Calculated properties

HSE06 run on CsRb2CuO2 (I4/mmm, No. 139) finished: theoretical band-gap energy = 2.68 eV
r2SCAN run on L12 NbIr3 finished: volume per atom = 15.0 Å³ per atom [measured: volume = 14.75 Å³/atom (diffraction)]
PBE run on NbMo (Pm-3m, No. 221), (1,1) superlattice finished: heat of formation = -0.13 eV/atom
r2SCAN run on ordered Ta0.5Nb0.5SeCl (Pmn2_1, No. 31) finished: maximum eigenvalue of the hole effective-mass tensor = 2.67 m0, splitting between the top two valence bands at the VBM = 0.84 eV, minimum splitting between the top two valence bands near the VBM = 0.26 eV, ⟨m_h*⟩ parallel to the layers (r²SCAN) = 0.50 m0
PBEsol, harmonic run on NaAgBi2S4 (R-3m) finished: upper edge of the PBEsol phonon spectrum = 265 cm⁻¹, largest imaginary phonon frequency from PBEsol (shown as negative, 0 if none) = 0 cm⁻¹, lowest non-acoustic phonon frequency at Γ using the PBEsol functional (negative values denote imaginary modes) = 34 cm⁻¹, PBEsol silver phonon band center = 70 cm⁻¹, PBEsol rms displacement of Ag along one axis at 298 K = 0.133 angstrom, PBEsol rms displacement of Ag along one axis at 0 K = 0.0494 angstrom
r2SCAN+U run on Fe5F12 (Cmmm, No. 65) finished: volume per atom = 12.8 Å³ per atom
LDA run on LuNi2Sn (Fm-3m, No. 225), with the lattice vectors of LuPd2Sn finished: density of states N(E) averaged over approximately E_F ± 0.2 eV = 0.703 states/eV per atom, ⟨v_F⟩ = 4.127 10⁵ m/s, maximum site-projected spin moment = 0.000 μB
r2SCAN+U run on Cs2NaFeF6 (P-3m1, No. 164) finished: heat of formation = -2.91 eV/atom